Computed values

DFT-r2SCAN gives a (100)-oriented tetragonal SiGe surface in #119 (5.9 Å film, hydrogen-capped) a surface IP of 4.8 eV.
r²SCAN+rVV10 predicts that cubic Hg3Te2Br2 in #199 has a mean refractive index change per unit pressure of 78.39 10⁻³ per GPa, a max. AOFM for longitudinal acoustic waves of 638.7 10⁻¹⁵ s³/kg and a highest value of the Brillouin figure n⁷p²/(ρv) of 3303.3 10⁻⁹ m² s/kg.
DFT-PBEsol predicts that rutile SnO2 in P42/mnm (at 4 GPa) has a frequency of the lowest Γ-point optical mode (negative values denote imaginary frequencies) of 84.07 cm-1, a κl,avg (300 K) of 39.03 W/(m K), a phonon thermal conductivity κph in the plane normal to c at 300 K of 33.06 W/(m K), a lattice thermal conductivity parallel to c (300 K) of 50.98 W/(m K) and an isotopically pure lattice thermal conductivity κ_pure at 300 K, averaged over x, y and z of 41.09 W/(m K). Measurements on SnO2 (P42/mnm) at ambient pressure find a thermal conductivity of 0.295 W/(cm K) (ceramic, 314.6 K, 98 wt% SnO2, bulk density 6.62 g/cm3). Measurements on SnO2 (rutile, P42/mnm) at ambient pressure find a thermal conductivity of 55 W/(m K) (in the basal plane). Measurements on SnO2 (tetragonal, P42/mnm) at ambient pressure find a thermal conductivity of 51.4 W/(m K) (single crystal, along c, 298 K, laser flash).
r²SCAN+U predicts that CeIr4Os3O12 in P-1 has a density of 12.26 g/cm3.
rev-vdW-DF2 predicts that a 2D sheet of α-SnSe (3 layers) (remark: doubtful) has an energy of cleavage of 0.5 J m⁻².
DFT-r2SCAN predicts that cubic U2CoOs in #198 has a density of 18.10 g/cm3, a cohesive energy (E_coh) of 6.06 eV/atom and a density of states at the Fermi level of 0.92 per eV per atom.
DFT-PBEsol predicts that trigonal Li2ZrN2 in #164 has a Debye temperature ΘD from the average sound velocity of 790.3 K.
DFT-r2SCAN gives RbLi(N3)2 in I4/mcm a calculated band gap of 4.4 eV.
DFT-PBEsol gives InAlSb2 in P-4m2 a frequency of the lowest Γ-point optical mode (negative values denote imaginary frequencies) of 47.02 cm-1, a κl,avg (300 K) of 13.27 W/(m K), a phonon thermal conductivity κph in the plane normal to c at 300 K of 14.40 W/(m K), a lattice thermal conductivity parallel to c (300 K) of 11.01 W/(m K) and an isotopically pure lattice thermal conductivity κ_pure at 300 K, averaged over x, y and z of 13.36 W/(m K).
DFT-r2SCAN predicts that rhombohedral Hf2CO in #160 has a product of resistivity and electron mean free path along the c direction of 19.09 10⁻¹⁶ Ω m².
DFT-r2SCAN predicts that orthorhombic MnCuP in #62 has a density of 6.15 g/cm3, a cohesive energy (E_coh) of 3.88 eV/atom and a density of states at the Fermi level of 0.02 per eV per atom.
isotropic Eliashberg theory in PBEsol gives Sr2LaNi in Cmcm a Tc (isotropic Migdal–Eliashberg) of 0.2 K.
DFT-r2SCAN predicts that hexagonal Ca3IrPt2Sn3 in #189 has a magnetic moment of 0.0 μB/atom.
DFT-r2SCAN gives trigonal B4SeS3 in #156 a magnetic moment of 0.0 μB/atom.
DFT-HSE06 gives orthorhombic Li2BeSiO4 in #31 a calculated minimum direct band gap of 7.59 eV.
PET-MAD-S 1.6 (machine-learned potential) gives PdIn in Pm-3m (at 10 GPa) an average volume per atom of 16 Å3/atom.
DFT (LDA) gives trigonal PbSbAsO6 in #149 (+2.4% biaxial strain in the (0001) plane, other dimensions held) a calculated band gap of 1.6 eV.
DFT-PBE gives CsNbF6 in P63mc a density of 1.85 g/cm3, a formation energy ΔEcp relative to the most competing phases of 34 meV per atom and a cohesive energy (E_coh) of 5.00 eV/atom.
DFT-PBEsol predicts that CsCl-type AuY (remark: doubtful) has an electron-phonon coupling constant λ of 0.627 and a mean free path le of conduction electrons at 300 K of 4.434 nm.
DFT-r2SCAN predicts that Ba5GaBi2 in I4/mcm has an average volume per atom of 43 Å3/atom.
DFT (LDA) gives a (010)-oriented orthorhombic Ni2GeSi surface in #26 (5.7 Å film) (remark: doubtful: it includes the strain energy of another functional's geometry) a surface energy of 2.3 J m⁻².
r²SCAN, on the structure from r²SCAN gives triclinic Zn19Si9O36(SO4) in #1 a high-frequency dielectric constant calculated with r2SCAN of 3.17.
DFT-r2SCAN gives cubic Li3Sb in #225 an E_f of -0.8 eV/atom.
DFT-PBE gives cubic LiCaPtSb in #216 a density of 7.75 g/cm3, a formation energy ΔEcp relative to the most competing phases of 118 meV per atom, a cohesive energy (E_coh) of 3.70 eV/atom and a density of states at the Fermi level of 0.04 per eV per atom.
r²SCAN+rVV10 predicts that monoclinic Al2O2(C4O4) in #12 has a frequency of the lowest-lying optical mode of 146 cm-1, a max. Gamma-point phonon frequency (incl. LO/TO splitting) of 1833 cm-1, a total width Δω of the hyperbolic spectral ranges of 443 cm-1 and a lowest IR-active phonon frequency of 340 cm-1.
r²SCAN+rVV10, averaged at 300 K predicts that chalcopyrite AgGaTe2 has an avg. mh* of 0.39 m_e.
DFT-r2SCAN predicts that LiIr in P-6m2 has a lowest principal resistivity ρ_min at 300 K (phonon scattering only) of 6.66 μΩ cm, a ratio of the largest to the smallest principal resistivity of 286.08, a ρph(77 K) from Ziman's formula with r2SCAN of 1.76 μΩ cm, a r2SCAN phonon-limited TCR at 300 K of 0.35 % per K, an electron transport lifetime τtr at 300 K (Drude model, r2SCAN) of 9.4 fs and a ħω_p (r²SCAN) of 7.23 eV.
DFT-PBE gives monoclinic ZrTe3 in #11 an E_f of -0.7 eV/atom.
DFT-PBEsol predicts that a neutral interstitial N atom (N_i) in tetragonal Ag3Al4 in #139 (35-atom cell, Ag-rich) (remark: doubtful) has a formation enthalpy of -0.1 eV.
DFT-PBEsol gives tetragonal ZrO2 an average volume per atom of 11 Å3/atom. Measurements on it find a volume of 11.16 Å³/atom (diffraction).
DFT-r2SCAN predicts that trigonal Ca2PbI6 in #162 has a r2SCAN-calculated ε_inf of 4.23.
revPBE gives hcp Hf in #194 (at 4 GPa) a density of electronic states g(E) within roughly 0.2 eV on either side of the Fermi level of 0.769 states/eV per atom, an avg. Fermi velocity vF of 3.724 10⁵ m/s, an unscreened plasma energy averaged over polarisation directions of 4.188 eV, an unscreened plasma energy in the basal plane of 4.118 eV, a Drude plasma energy ħω_p along the c axis of 4.323 eV and a product of resistivity and electron mean free path, averaged over directions of 13.90 10⁻¹⁶ Ω m².